Computed values

compound  symmetry  system  measured  theory  remark  calculated band gap [eV]
Hf3Cu2Zn3  P-62m  -  -  DFT (r2SCAN)  -  0.0
TaZr3Mo3Al  R3  -  -  HISS  -  0.0
C7H4Ag2O6S  P-1  -  -  hybrid DFT (HSE06)  -  4.1
B2NP  P-4m2  [001] axis strained uniaxially by -2%  -  DFT (LDA)  -  0.4
Ti4Mn3Co  Pmmm  -  -  DFT (r2SCAN)  -  0.0
KEuCu2F8  I422  -  -  hybrid DFT (HSE06)  -  4.0
Ti5RhSb3  P63/mcm  -  -  DFT (PBEsol)  -  0.0
TbTaO4  C2/c  -  band gap 4.0 eV (optical transmittance)  hybrid DFT (HSE06)  4f levels left out  5.7
Zr2Ni4AlSb  C2/m  -  -  hybrid DFT (HSE06)  -  0.0
Ni2Se3(10-11) slab  R-3c  10.0 Å thick layer  -  DFT (r2SCAN)  -  0.0
Ba2P2TeO9  P-1  -  -  hybrid DFT (HSE06)  -  5.2
CdZn5SSe5  Cm  [001], [010] shear strain component = +1.2%  -  DFT (LDA)  -  1.1